DFT results

* rhombohedral barium cyanamide: DFT-HSE06 calculated least direct gap 3.28 eV
* orthorhombic MgAl2Se4 (space group Cmmm): DFT-HSE06 calculated least direct gap 2.07 eV
* hexagonal potassium plumbate (space group P63/mcm): DFT-HSE06 calculated least direct gap 2.52 eV, calculated band gap with spin-orbit coupling 2.42 eV, calculated least direct gap with spin-orbit coupling 2.52 eV
* trigonal Rb2PtAs2S6 (space group P-3): DFT-HSE06 calculated least direct gap 2.16 eV, calculated band gap with spin-orbit coupling 1.67 eV, calculated least direct gap with spin-orbit coupling 2.20 eV
* stannite Cu2ZnSiTe4 (space group I-42m): HSEsol calculated least direct gap 1.18 eV, calculated band gap with spin-orbit coupling 0.85 eV, density 5.84 g/cm³, energy above competing phases -8 meV/atom; vs experiment: band gap = 1.47 eV (stannite, 300 K, direct), density = 5.77 g/cm³ (stannite, 300 K, X-ray)
* monoclinic aluminum antimonate (space group P2/c): r2SCAN+rVV10 calculated least direct gap 3.12 eV
* orthorhombic Li4CaB10O16(OH)4 (space group Pnc2): DFT-r2SCAN calculated least direct gap 5.62 eV
* hexagonal La2Si3O9 (space group P63/m): DFT-HSE06 calculated least direct gap 6.31 eV, calculated band gap with spin-orbit coupling 6.12 eV
* triclinic C11H19N4O4P (space group P-1): DFT-HSE06 calculated least direct gap 5.28 eV, calculated band gap with spin-orbit coupling 5.26 eV
* monoclinic GaAl3O6 (space group Cm): DFT-HSE06 calculated least direct gap 4.78 eV; vs experiment: GaAl3O6 (alloy, R-3c): band gap = 7.88 eV (film, XPS energy-loss onset)
* Ba3TiTa4O15 (space group P4/mbm): DFT-HSE06 calculated least direct gap 3.79 eV, calculated band gap with spin-orbit coupling 3.56 eV, calculated least direct gap with spin-orbit coupling 3.78 eV
* orthorhombic CuGaTeS (space group I212121): DFT-HSE06 calculated least direct gap 1.32 eV
* rhombohedral La6MoO12 (space group R-3): DFT-HSE06 calculated least direct gap 3.75 eV
* monoclinic potassium lead chloride (space group P21/c): DFT-HSE06 calculated least direct gap 4.73 eV, calculated band gap with spin-orbit coupling 3.97 eV, calculated least direct gap with spin-orbit coupling 4.06 eV; vs experiment: band gap = 4.79 eV (monoclinic)
* trigonal LiBaYBr6 (space group P-31c): DFT-HSE06 calculated least direct gap 5.63 eV, calculated band gap with spin-orbit coupling 5.45 eV, calculated least direct gap with spin-orbit coupling 5.57 eV
* orthorhombic RbCu2VS4 (space group Ama2): r2SCANh calculated least direct gap 2.08 eV; vs experiment: band gap = 1.45 eV (optical measurement)